Measured properties

| formula | unit cell volume [Å³], measured |
|---|---|
| BaMoO4 (tetragonal, I41/a, 24 atoms per cell) | 396.7 |
| NiO (cubic, Fm-3m, Z = 4, 273 K) | 72.51 |
| GdRh5 (CaCu5 type, P6/mmm, 6 atoms per cell) | 99.6 |
| LaCoGeH (P4/nmm, Z = 2) | 130.6 |
| Bi3Ru3O11 (Pn-3, Z = 4, diffraction) | 804.9 |
| Ba3SiO (orthorhombic inverse perovskite, Pnma, 20 atoms per cell, ceramic, 300 K, powder XRD) | 612.2 |
| VB (Cmcm, 8 atoms per cell, polycrystal, X-ray diffraction) | 73.12 |
| Lu2O3 (Ia-3, Z = 16) | 1122 |
| Ta2Se8I (I422, Z = 4, powder X-ray diffraction) | 1168 |
| C6H4O2NSCl3 (P21/c, 68 atoms per cell, 299 K, diffraction) | 987 |
| NaGa4 (I4/mmm, Z = 2, diffraction) | 199.6 |
| Sr5Sn3 (I4/mcm, 32 atoms per cell, diffraction) | 1171 |
| Zr(MnGe)6 (P6/mmm, 13 atoms per cell, powder, X-ray diffraction) | 187 |
| Cd3P2 (P42/nmc, 40 atoms per cell) | 944.5 |
| MgF2 (sellaite, rutile type, P42/mnm, 6 atoms per cell) | 65.03 |
| LaAl2 (Fd-3m, Z = 8, X-ray diffraction) | 540.9 |
| GdMnGe (Pnma, Z = 4, diffraction) | 242.5 |
| SiO2 (P213, Z = 8, diffraction) | 367.1 |
| MgMnO3 (trigonal, R-3, hexagonal axes, Z = 6) | 290.8 |
| ZnCN2 (I-42d, Z = 8, 293 K, diffraction) | 421.2 |
| KY2Ti2S2O5 (P4/mmm, 12 atoms per cell, diffraction) | 205.3 |
| NaMn3V4O12 (cubic AA'3B4O12-type perovskite, Im-3, 40 atoms per cell) | 397.9 |
| Mg3Si4H2O12 (P-1, Z = 1, diffraction) | 226.9 |
| CaNi5 (D2d, P6/mmm, 6 atoms per cell) | 83.61 |
| RuS2 (Pa-3, Z = 4, diffraction) | 172.8 |
| CaIn2S4 (spinel, Fd-3m, 56 atoms per cell) | 1251 |
| Ce2C(NO)2 (P-3m1, 7 atoms per cell, powder X-ray diffraction) | 112.8 |
| Ce3WO6Cl3 (P63/m, Z = 2, single crystal, single-crystal XRD) | 407.5 |
| Na4Al3Si3ClO12 (P-43n, Z = 2, 331 K, diffraction) | 702.2 |
| MnAs (NiAs type, P63/mmc, 4 atoms per cell, 293 K) | 67.84 |
| Sc2Co3Si (P63/mmc, Z = 2) | 167.5 |
| K2Mg2Be3F12 (P213, 76 atoms per cell, diffraction) | 963 |